Measured properties

compound, source, unit-cell volume
"YBa2Cu3O6 (tetragonal, P4/mmm, Z = 1)", lab-measured, "176.1 Å³, or 14.67 Å³ per atom"
"H4PbC4O4 (P21/c, Z = 4, 291 K, diffraction)", lab-measured, "567.6 Å³, or 10.92 Å³ per atom"
"ScGaCu2 (Fm-3m, 16 atoms per cell, diffraction)", lab-measured, "233.5 Å³, or 14.59 Å³ per atom"
"SrO (Fm-3m, 8 atoms per cell, diffraction)", lab-measured, "135.8 Å³, or 16.97 Å³ per atom"
"Gd3InN (Pm-3m, 5 atoms per cell, diffraction)", lab-measured, "115 Å³, or 23.00 Å³ per atom"
"YbAg2 (Imma, Z = 4, diffraction)", lab-measured, "275.2 Å³, or 22.93 Å³ per atom"
"C5H2Br2N (P-1, Z = 4, 110 K, diffraction)", lab-measured, "619.4 Å³, or 15.48 Å³ per atom"
"Fe3Pb8F24 (P-1, 35 atoms per cell, diffraction)", lab-measured, "512.3 Å³, or 14.64 Å³ per atom"